Calculations on monoclinic Ni$_2$Pt$_8$Ga (space group C2/m) with r2SCAN+SOC yield a magnetic anisotropy constant K of 2.58 MJ/m³, a magnetocrystalline anisotropy energy of 1.3 meV per magnetic atom, an anisotropy field of 25 T, a magnetic hardness parameter of 6.96, a theoretical limit of the magnetic energy product (BH)_max of 13 kJ/m³ and a μ₀M_spin of 0.26 T.
With DFT-r2SCAN, we obtain for tetragonal Mg$_4$ZnIn$_4$ (space group I4/mmm) an incompressibility of 48 GPa.
Calculations on monoclinic CsCdVBr$_6$ (space group C2) with r2SCAN+U+rVV10 shifted to the HSE06 gap yield a refractive index at 589 nm at 17° to the c axis of 1.83, a n(589 nm, E nearly ⊥ ac) of 1.88 and a refractive index at 589 nm for light polarized at 18° to a of 1.88.
Calculations on monoclinic HfS$_2$ (space group C2/m) with DFT-r2SCAN (remark: without LO-TO splitting) yield a maximum zone-center phonon frequency (no LO-TO splitting) of 408 cm⁻¹. Experimentally, HfS2 (P-3m1) has a highest zone-centre phonon of 336 cm⁻¹ (single crystal, Raman scattering).
Calculations on Sr3Pt3Cu (space group C2/m) with DFT-r2SCAN yield an enthalpy of formation of -0.73 eV per atom.
Calculations on LaAu6Al4 (space group P-6m2) with DFT-r2SCAN yield an enthalpy of formation of -0.58 eV per atom.
Calculations on AgSbSe2 (space group R-3m) with r2SCAN+rVV10 yield an incompressibility of 69 GPa.
With DFT-r2SCAN, we obtain for recoil-free γ-ray resonance absorption by iridium-193 in monoclinic Nb$_2$IrSi$_2$ (space group C2/m) an Ir Mössbauer isomer shift with respect to iridium metal of 0.23 mm/s.
With r2SCAN+rVV10, we obtain for Pm-3m TiRe(110) on Cmcm HfSi2(001) an interface separation energy of 4.14 J/m2, a minimum interfacial distance of 2.37 Å and a work function of TiRe minus that of HfSi$_2$ of 0.34 eV.
With r2SCAN+rVV10 shifted to the HSE06 gap, we obtain for cubic SnSe$_2$ (space group Fd-3m) a zero-frequency electronic refractive index of 2.94, an ion-clamped dielectric constant of 8.66, an index of refraction n for 589 nm light of 3.36, an absorption threshold for vertical transitions at α = 1 μm⁻¹ of 1.69 eV, a calculated onset–gap separation (E$_{onset}$ − E$_{gap}$) of 0.76 eV and an absorption threshold for vertical transitions at α = 10 μm⁻¹ of 2.68 eV. Experiment gives SnSe2 (P-3m1) a refractive index of 2.88 (at 589 nm, least principal value) and an electronic permittivity of 9.4 (along c, infrared reflectivity).
With r2SCAN+rVV10, we obtain for Zr$_{0.61}$Hf$_{0.39}$O$_{0.8}$N$_{0.8}$ glass (remark: a learned potential made the glass) a harmonic heat capacity at 100 K of 0.135 J g⁻¹ K⁻¹, a harmonic heat capacity at 150 K of 0.204 J g⁻¹ K⁻¹, a harmonic heat capacity at 200 K of 0.259 J g⁻¹ K⁻¹, a harmonic heat capacity at 250 K of 0.299 J g⁻¹ K⁻¹, a harmonic heat capacity at room temperature of 0.329 J g⁻¹ K⁻¹ and a harmonic heat capacity at 400 K of 0.367 J g⁻¹ K⁻¹.
With WC, we obtain for orthorhombic BaSrCdLaTe$_4$ (space group Imma) (Imma ordered phase, 100% dissimilar pairs) (remark: doubtful: it includes the strain energy of another functional's geometry) an enthalpy of formation of -1.31 eV per atom.